Calculated properties

crystal & symmetry & functional & remark & result & experimental value \\
\hline
orthorhombic AlGa$_3$BAs$_5$ & Imm2, No. 44 & r2SCAN meta-GGA & - & bulk modulus 82 GPa & - \\
rhombohedral Y$_8$AsP$_3$Se$_4$ & R$\bar{3}$m, No. 166 & r2SCAN meta-GGA & - & interband ε2 (0.5 eV) 5.4; interband ε2 (0.75 eV) 1.9; interband ε2 (1 eV) 4.3; interband ε2 (1.25 eV) 5.4; interband ε2 (1.5 eV) 2.6; interband ε2 (2 eV) 1.3 & - \\
orthorhombic dipotassium triselenide & Cmc2$_1$, No. 36 & r²SCAN and r²SCAN+rVV10 & signs depend on the cell's orientation & electrons' part of the Pockels coefficient (r33) 27.9 pm/V; electrons' part of the Pockels coefficient (r51) 23.7 pm/V; electrons' part of the Pockels coefficient (r13) 18.0 pm/V; electrons' part of the Pockels coefficient (r23) 2.29 pm/V; electrons' part of the Pockels coefficient (r42) 1.36 pm/V & - \\
Mn3Co20B6 & Fm-3m & r2SCAN meta-GGA & - & magnetic moment 1.3 μB per atom & Mn3Co20B6 (alloy, Fm-3m): saturation moment per atom 0.6931 μB (6 K, SQUID magnetometry) \\